Calculated properties

BaZn3(NH2)3ClF4 [P1]
functional: HSE06 hybrid DFT
calculated VBM–CBM gap: 4.63 eV

SrLa2Se4 [Pnma]
functional: HSE06 hybrid DFT
calculated VBM–CBM gap: 2.22 eV

B2 TiCo [Pm-3m], +2% biaxial strain in the (110) plane
functional: PBEsol+DMFT
calculated VBM–CBM gap: 0.00 eV
measured: unstrained TiCo (Pm-3m): band gap = 0 eV (a metal, no gap)

CsGaBr6 [P1]
functional: GGA-PBEsol
calculated VBM–CBM gap: 2.27 eV

LaFeCoSi2 [I-4m2]
functional: r2SCAN meta-GGA
calculated VBM–CBM gap: 0.00 eV

chalcopyrite BeSiAs2
functional: r2SCAN meta-GGA
calculated VBM–CBM gap: 1.32 eV

BaV2O6 [P-31m]
functional: HSE06 hybrid DFT
calculated VBM–CBM gap: 2.85 eV

BaCu2In3 [P6/mmm]
functional: r2SCAN meta-GGA
calculated VBM–CBM gap: 0.00 eV

Y2Co3RhB4C2 [C222]
functional: vdW-DF-cx
calculated VBM–CBM gap: 0.00 eV

Ba4BiTeSBr [I-4m2]
functional: rev-vdW-DF2
calculated VBM–CBM gap: 0.62 eV

Hf4Rh3Zn (100) [I4/mmm], thickness t = 11.6 Å
functional: GGA-PBEsol
calculated VBM–CBM gap: 0.00 eV

Cl [Cmce], P = 2 GPa
functional: HSE06+D3
calculated VBM–CBM gap: 4.23 eV

Ag2HgSnS3Se [Cm]
functional: r2SCAN0
calculated VBM–CBM gap: 1.74 eV

Ni4In7Sn [P-43m]
functional: HSE06 hybrid DFT
calculated VBM–CBM gap: 0.00 eV

SbOCl [P4/nmm]
functional: sX-LDA
calculated VBM–CBM gap: 2.34 eV

TlSnSbBr6 [P42nm]
functional: r2SCAN+rVV10
calculated VBM–CBM gap: 1.58 eV

Tl2SnF6 [P-3m1]
functional: HSE06 hybrid DFT
calculated VBM–CBM gap: 5.49 eV

Tl2U3WO12 [P-1]
functional: r2SCAN+U
calculated VBM–CBM gap: 1.54 eV

monoclinic GaTe [C2/m]
functional: HSE06, corrected for spin-orbit coupling
calculated VBM–CBM gap: 1.89 eV
measured: band gap = 1.66 eV (monoclinic layered, photoluminescence)

Hf2Sn2S5Se3 [Pm], lattice fixed to that of Hf2Ti2S5Se3
functional: DFT-LDA
calculated VBM–CBM gap: 0.00 eV

Al2B4N3P3 [C222], uniaxial [100] strain of +3%
functional: HSE06 hybrid DFT
calculated VBM–CBM gap: 1.07 eV

CaOs3PtSb12 [R-3]
functional: HSE06 hybrid DFT
calculated VBM–CBM gap: 0.43 eV

AgAl4 [C2/m]
functional: HSE06 hybrid DFT
calculated VBM–CBM gap: 0.00 eV

Al4N3P [Cm]
functional: GGA-PBEsol
calculated VBM–CBM gap: 0.23 eV

YNi2B2C [I4/mmm]
functional: r2SCAN meta-GGA
calculated VBM–CBM gap: 0.00 eV
measured: band gap = 0 eV (a metal, no gap)

InSc3STe5 [Cm]
functional: HSE06 hybrid DFT
calculated VBM–CBM gap: 0.81 eV

YLuNb2O8 [C2], (1,1) superlattice
functional: MGGAC
calculated VBM–CBM gap: 4.33 eV

Ta2Au [P-1]
functional: HSE12s
calculated VBM–CBM gap: 0.00 eV

LaTiAs2 [P-3m1]
functional: r2SCAN+rVV10
calculated VBM–CBM gap: 0.00 eV

NbMnRuGe [F-43m]
functional: HSE06 hybrid DFT
calculated VBM–CBM gap: 0.36 eV

Cd4TeSe3 [P-43m]
functional: DD-r2SCANH with spin-orbit coupling
calculated VBM–CBM gap: 1.55 eV

CaGaIrO6 [P-31c]
functional: HSE06 hybrid DFT
calculated VBM–CBM gap: 0.18 eV